Computed values

## Li2HgSiS2Se2 (space group Fmm2)
r²SCAN+D3(BJ) results
V/N: 21.8 Å³/atom

## HfTeSe2S2 (space group P-1)
r²SCAN+D3(BJ) results
V/N: 25.2 Å³/atom

## MgGeP2O8 (space group C2/m), -2% uniaxial strain along [001]
r²SCAN-L results
V/N: 10.3 Å³/atom

## RuRhGa2 (space group P4/mmm)
DFT-HSE06 results
V/N: 13.4 Å³/atom

## Sr3LaMn2Ti2O12 (space group P1)
r²SCAN+U results
V/N: 11.7 Å³/atom

## Tm6SeO12 (space group R-3)
DFT-r2SCAN results
V/N: 12.5 Å³/atom

## Ca2Pt2AlSn3 (space group Cm)
DFT-r2SCAN results
V/N: 21.9 Å³/atom

## K2SnSeTe (space group P21/m)
DFT-PBEsol results
V/N: 38.2 Å³/atom

## LaBiO2 (space group R-3m)
r²SCAN+rVV10 results
V/N: 21.0 Å³/atom

## AgMnSbO4F2 (space group P-1)
r²SCAN+U+rVV10 results
V/N: 11.4 Å³/atom

## Cs3LaF7 (space group Cm)
DFT-r2SCAN results
V/N: 25.0 Å³/atom

## KAsP2O8 (space group R-3)
DFT-r2SCAN results
V/N: 13.0 Å³/atom

## Ba2SrThSe7 (space group Imm2)
r²SCAN+rVV10 results
V/N: 30.6 Å³/atom

## HfPd2Ag (space group P4/mmm)
TM results
V/N: 16.4 Å³/atom

## In2Mg (space group C2/m)
DFT-PBEsol results
V/N: 23.6 Å³/atom

## ordered Ti2Mo0.5W0.5Al3 (space group C2/m)
DFT-r2SCAN results
V/N: 15.6 Å³/atom

## ordered Si0.75Ge0.25SSe (space group P1)
DFT-HSE06 results
V/N: 25.2 Å³/atom

## Ca2SnSe3 (space group Immm)
r²SCAN+rVV10 results
V/N: 26.4 Å³/atom

## C17H15BrO (space group P-1)
r²SCAN+rVV10 results
V/N: 9.7 Å³/atom

## RuCuAl2 (space group P4/mmm)
DFT-r2SCAN results
V/N: 13.0 Å³/atom

## Ti4Co5Ga (space group P4/mmm)
DFT-r2SCAN results
V/N: 13.0 Å³/atom

## PdTe2 (space group P-3m1)
HSE06+D3(BJ) results
V/N: 22.8 Å³/atom
measured: volume = 23.90 Å³/atom (113 K, diffraction)

## LiNaAl2S4 (space group I-4)
DFT-PBEsol results
V/N: 21.1 Å³/atom

## MgIn2P2 (space group P63/mmc)
MS1 results
V/N: 22.9 Å³/atom

## HfPtNiZn (space group F-43m), +2% biaxial strain in the (111) plane
HSE12+SOC results
V/N: 15.5 Å³/atom

## stannite Cu2CdGeSe4, -1% biaxial strain in the (001) plane
PBEsol+D3(BJ) results
V/N: 21.8 Å³/atom

## Ta3V2C5 (space group I4/mmm)
DFT-r2SCAN results
V/N: 10.4 Å³/atom

## CrVF8 (space group P21)
r²SCAN+U+rVV10 results
V/N: 12.9 Å³/atom

## CuInGaTe4 (space group P222)
DFT-r2SCAN results
V/N: 31.4 Å³/atom

## B2O3 (space group P32)
PBE0 results
V/N: 7.3 Å³/atom
measured: B2O3 (P3121): volume = 9.05 Å³/atom (diffraction)

## CdClF (space group R-3m)
r²SCAN+rVV10 results
V/N: 18.7 Å³/atom

## Pr2Fe2Si2C (space group C2/m)
DFT-r2SCAN results
V/N: 17.6 Å³/atom